r²SCAN+D3(BJ) predicts that CuS (Pmmn) has an atomic volume of 17 Å³ per atom. When CuS (P63/mmc) is measured, the volume is 17.01 Å³/atom (diffraction).
r²SCAN+rVV10 gives AgAuSb4 (P2/m) a worst-axis resistivity scaling figure of merit ρ0 × λ of 12.3 ×10⁻¹⁶ Ω m².
HSE06 predicts that Mn2FeNbO6 (R3) has a computed minimum direct band gap of 2.80 eV.
r2SCAN gives the S 2p core level of Ir2S3 (Pbcn) (reference: 2H-TaS2, in space group 194) a BE relative to the VBM of 162.49 eV, a core-level binding energy shift of 1.68 eV, an initial-state contribution to the core-level shift of 1.61 eV and a final-state contribution to the CLS of 0.07 eV.
PBEsol gives Zn5SSe4 (I-4) an atomic volume of 22 Å³ per atom.
r2SCAN predicts that Bi2Cu2O2SeS (P4mm) has a maximum TSM electromechanical coupling k² of 0.8 %, a largest effective transverse piezoelectric coefficient of a clamped film of 0.32 C/m2 and an energy harvesting figure of merit in the optimum orientation of 0.11 GPa.
r2SCAN predicts that TbFe2B2 (I4/mmm) has an EFG Vzz (Fe) of 0.07 ×10²¹ V/m², an asymmetry parameter of the electric field gradient at Fe of 0.00, an EFG Vzz (B) of 0.96 ×10²¹ V/m², an asymmetry parameter of the electric field gradient at B of 0.00, a magnitude of the B quadrupole coupling constant of 0.945 MHz and a highest nuclear quadrupole resonance frequency of boron of 0.472 MHz.
r2SCAN gives Sc5GeSe5 (C2/m) a modulus of rigidity (G) of 50 GPa and an E of 123 GPa.
PBEsol+DMFT at 600 K with U = 7.5 eV and no U on the anions gives cubic SrFeO3 (u: 7.5, double counting: following, bands: pbesol, kelvin: 600) a minimum of the magnetic-ion character at the VBM and at the CBM (DMFT, 0 if gapless or if the gap is set by a wide band) of 0.00 %.
r2SCAN gives Ca3Hf3MoN8 (R-3m) a modulus of rigidity (G) of 126 GPa, an E of 304 GPa, a Poisson's ratio σ of 0.20, a density of 7.20 g/cm^3, a bulk modulus of 169 GPa and a universal elastic anisotropy index of 0.24.
a dielectric-dependent hybrid+SOC predicts that the junction between β-Al0.25In0.25Ga1.5O3 and β-(AlxIn1−x)2O3 (x = 0.75) on a (−201) β-Al0.5Ga1.5O3 substrate (remark: this method failed a lab check: barrier for holes) has a barrier height for holes going from β-Al0.25In0.25Ga1.5O3 to β-Al1.5In0.5O3 of 0.135 eV.
HSE06 gives CuNiF7 (Imma) a computed minimum direct band gap of 1.86 eV.